Formula; Symmetry; Functional; Bulk modulus [GPa]; lab value
C20H28N6O6; No. 2; r2SCAN+rVV10; 14; -
Zr3C2Te; No. 166; DFT-r2SCAN; 163; -
ZrAuIn; No. 186; DFT-PBEsol; 113; -
Sb2Te3; Pnma; r2SCAN+rVV10; 24; Sb2Te3 (R-3m): bulk modulus 30.2 GPa (powder, high-pressure X-ray diffraction)
CoNi; No. 166; DFT-r2SCAN; 224; -
Ba2MgGa4Ge3; P-4m2; DFT-r2SCAN; 50; -
AgScSn2Te4; No. 10; r2SCAN+rVV10; 53; -
Sc2Ti2Sb2N; No. 139; DFT-r2SCAN; 102; -
Ca3PbSe4; No. 123; DFT-r2SCAN; 52; -
LiBC; No. 194; DFT-r2SCAN; 159; -
LiAlH4; P2/c; DFT-r2SCAN; 39; -
Hf2Ni; No. 140; DFT-r2SCAN; 139; -